compound & space group & system & theory & remark & result & experimental value \\
\hline
orthorhombic tantalum(V) nitride & - & - & vdW-DF3-opt2 & - & length of lattice vector a 3.887 Å; lattice parameter b 10.270 Å; lattice parameter c 10.289 Å & a = 3.893, b = 10.264, c = 10.264 Å (diffraction, on the paper's own axes) \\
spinel cadmium indate & Fd$\bar{3}$m & - & rev-vdW-DF2 & - & length of lattice vector a 9.251 Å & a = 9.166 Å (diffraction) \\
CuCrO2 & R-3m & - & SCAN & - & length of lattice vector a 2.956 Å; lattice parameter c 17.089 Å & a = 2.971, c = 17.074 Å (powder, 295 K, XRD) \\
Mg$_3$PtPd$_2$ & P4/mmm & substitutional Li on the Pd site, 12.5% Li-doped & r²SCAN & - & length of lattice vector a 3.055 Å; lattice parameter c 10.11 Å; average distance from the dopant site to its 12 nearest neighbors 2.880 Å; relative variation of the volume per atom 0.992 % & - \\
ZnInAsSe & R3m & - & r²SCAN & - & length of lattice vector a 4.192 Å; lattice parameter c 20.37 Å; mass density 5.369 g cm⁻³; average nearest-neighbor distance 2.497 Å & - \\
TaNbC2 & P2/m & - & r²SCAN & - & length of lattice vector a 5.491 Å; lattice parameter b 3.161 Å; lattice parameter c 7.744 Å & - \\
erlichmanite (osmium disulfide) & - & - & HSEsol & - & length of lattice vector a 5.570 Å & a = 5.63 Å (C2 (pyrite type), diffraction) \\
sodium yttrium oxide & C2/c & - & GGA-PBEsol & - & length of lattice vector a 6.597 Å; lattice parameter b 13.13 Å; lattice parameter c 5.908 Å & - \\
ordered AlP$_{0.2}$Sb$_{0.8}$ & I$\bar{4}$ & P = 3 GPa & r²SCAN & - & length of lattice vector a 9.395 Å; lattice parameter c 5.947 Å; mass density 4.131 g cm⁻³; average nearest-neighbor distance 2.495 Å & - \\
CaLa$_2$CSn & P2/m & substitutional Ga on the Sn site, sublattice concentration 1/6 & r²SCAN & - & length of lattice vector a 5.046 Å; lattice parameter b 5.189 Å; lattice parameter c 5.202 Å; average distance from the dopant site to its 12 nearest neighbors 3.617 Å; relative variation of the volume per atom -0.625 % & - \\
Na$_2$SrSnCl$_6$ & R3 & substitutional Ca on the Na site (site 1 of 2), sublattice concentration 1/8 & r²SCAN & - & length of lattice vector a 7.282 Å; lattice parameter c 18.41 Å; average distance from the dopant site to its 6 nearest neighbors 2.738 Å; relative variation of the volume per atom -0.172 % & - \\
IrCo5 & P-62m & Fe substituting for Co (next to 9 Co and 3 Ir), 1 in 30 & r²SCAN & - & length of lattice vector a 4.401 Å; lattice parameter c 4.100 Å; average distance from the dopant site to its 12 nearest neighbors 2.544 Å; relative variation of the volume per atom 0.397 % & - \\
γ-H$_4$NI & - & - & HSE06+D3 & - & length of lattice vector a 6.123 Å; mass density 2.906 g cm⁻³; average nearest-neighbor distance 1.294 Å; mean I–neighbor distance (4 nearest neighbors) 2.602 Å & a = 4.315 Å (tetragonal CsCl type, below -42 C); H4NI (Fm-3m): density 2.56 g/cm³ (288 to 298 K) \\
In$_2$Au$_4$SbBi & Fmmm & - & GGA-PBEsol & - & length of lattice vector a 7.667 Å; lattice parameter b 8.408 Å; lattice parameter c 11.45 Å; mass density 12.13 g cm⁻³; average nearest-neighbor distance 2.828 Å & - \\
TaSe2 & P-6m2 & -1% biaxial strain in the (0001) plane & r2SCAN+D3(BJ) & - & length of lattice vector a 3.413 Å; lattice parameter c 25.76 Å; mass density 8.659 g cm⁻³; average nearest-neighbor distance 2.583 Å; d$_{min}$(Se–first shell) 2.581 Å; longest Se bond length in the first coordination shell 2.585 Å & unstrained TaSe2 (4Ha, P-6m2): a = 3.43 Å, density 8.665 g/cm³ \\
NaMn$_3$O$_6$ & C2/m & - & GGA-PBEsol & - & length of lattice vector a 4.871 Å; lattice parameter b 8.424 Å; lattice parameter c 5.927 Å; mass density 4.029 g cm⁻³; average nearest-neighbor distance 1.958 Å; angle between the a and c axes of the conventional cell 105.8 deg & - \\
Au$_2$AgSn$_6$ & C2/m & - & r²SCAN & - & length of lattice vector a 12.85 Å; lattice parameter b 4.214 Å; lattice parameter c 9.760 Å; mass density 9.266 g cm⁻³; average nearest-neighbor distance 2.858 Å; angle between the a and c axes of the conventional cell 124.6 deg & - \\
rocksalt tin monoselenide & - & - & GGA-PBEsol & doubtful: the k-mesh, or the interpolation on it, may be too coarse & length of lattice vector a 5.933 Å & a = 6.02 Å (cF8) \\
Ag$_2$FeSnS$_4$ & Fmm2 & biaxial ε$_∥$ = +2%, (001) plane & GGA-PBEsol & - & length of lattice vector a 7.914 Å; lattice parameter b 7.915 Å; lattice parameter c 11.27 Å; mass density 4.879 g cm⁻³; average nearest-neighbor distance 2.346 Å; d$_{min}$(Fe–first shell) 2.260 Å & unstrained Ag2FeSnS4 (hocartite, tetragonal, I-42m): density 4.77 g/cm³ \\
AlB2-type vanadium diboride & P6/mmm & +1.5% strain applied along the [0001] axis & r²SCAN & - & length of lattice vector a 2.979 Å; lattice parameter c 3.059 Å; mass density 5.125 g cm⁻³; average nearest-neighbor distance 1.914 Å; d$_{min}$(B–first shell) 1.720 Å; longest B bond length in the first coordination shell 1.720 Å & unstrained VB2 (C32, P6/mmm): a = 3, c = 3.06 Å; unstrained VB2 (hexagonal, P6/mmm): density 5.1 g/cm³ (theoretical density) \\
Ba$_4$Ru$_3$O$_{10}$ & Cmce & - & rev-vdW-DF2 & - & length of lattice vector a 5.757 Å; lattice parameter b 13.270 Å; lattice parameter c 13.058 Å & a = 5.782, b = 13.279, c = 13.088 Å (300 K, neutron powder diffraction, on the paper's own axes) \\
Sr$_2$Ir$_4$ZnSn$_3$ & P$\bar{4}$m2 & - & r²SCAN & - & length of lattice vector a 4.429 Å; lattice parameter c 10.91 Å & - \\
Cd$_3$PtGa$_3$Ge$_2$ & P$\bar{6}$2m & P = 9 GPa & r²SCAN & - & length of lattice vector a 6.786 Å; lattice parameter c 3.938 Å; mass density 9.377 g cm⁻³; average nearest-neighbor distance 2.637 Å; d$_{min}$(Ga–first shell) 2.591 Å; longest Ga bond length in the first coordination shell 3.092 Å & - \\
ScClI$_2$ & Cm & - & r2SCAN+D3(BJ) & - & length of lattice vector a 13.74 Å; lattice parameter b 4.413 Å; lattice parameter c 6.084 Å; mass density 3.322 g cm⁻³; average nearest-neighbor distance 2.502 Å; average nearest-neighbor distance for chlorine atoms 2.270 Å & - \\
GaAl$_2$P$_3$ & I$\bar{4}$m2 & P = 2 GPa & r²SCAN & - & length of lattice vector a 3.839 Å; lattice parameter c 16.27 Å; mass density 3.001 g cm⁻³; average nearest-neighbor distance 2.349 Å; d$_{min}$(P–first shell) 2.348 Å; longest P bond length in the first coordination shell 2.352 Å & - \\
paramelaconite (Cu$_4$O$_3$) & - & - & rVV10 & - & length of lattice vector a 5.933 Å; lattice parameter c 9.942 Å & a = 5.84, c = 9.93 Å (paramelaconite, tetragonal) \\
LiC2HO2 & P-1 & - & r²SCAN & - & length of lattice vector a 3.328 Å; lattice parameter b 4.930 Å; lattice parameter c 7.446 Å; mass density 1.819 g cm⁻³; average nearest-neighbor distance 1.315 Å; d$_{min}$(Li–first shell) 1.933 Å & a = 3.339, b = 4.93, c = 7.474 Å (120 K, X-ray diffraction, on the paper's own axes) \\
SrZnF5 & C2/c & La substituting for Sr, 1 in 4 & r²SCAN & - & length of lattice vector a 9.303 Å; lattice parameter b 6.666 Å; lattice parameter c 7.914 Å; average distance from the dopant site to its 7 nearest neighbors 2.382 Å; relative variation of the volume per atom 0.258 % & - \\
CuAu-ordered Ga$_{0.5}$Al$_{0.5}$N & - & - & r²SCAN & - & length of lattice vector a 3.140 Å; lattice parameter c 4.425 Å; mass density 4.745 g cm⁻³; average nearest-neighbor distance 1.906 Å; d$_{min}$(Al–first shell) 1.891 Å; longest Al bond length in the first coordination shell 1.891 Å & - \\
akimotoite (magnesium metasilicate) & R$\bar{3}$ & substitutional Hf on the Mg site, sublattice concentration 1/14 & HSE & - & length of lattice vector a 4.736 Å; lattice parameter c 13.74 Å; average distance from the dopant site to its 6 nearest neighbors 2.193 Å; relative variation of the volume per atom 1.800 % & - \\
MgPb$_4$SSe$_4$ & I4/m & P = 6 GPa & HSE & - & length of lattice vector a 9.165 Å; lattice parameter c 5.895 Å; mass density 8.055 g cm⁻³; average nearest-neighbor distance 2.743 Å; d$_{min}$(Pb–first shell) 2.825 Å; longest Pb bond length in the first coordination shell 3.094 Å & - \\
Sc$_2$Cu$_6$Ge & C2/m & -1.5% strain applied along the [100] axis & r²SCAN & - & length of lattice vector a 8.407 Å; lattice parameter b 5.275 Å; lattice parameter c 5.863 Å; mass density 7.035 g cm⁻³; average nearest-neighbor distance 2.441 Å; d$_{min}$(Sc–first shell) 2.719 Å & - \\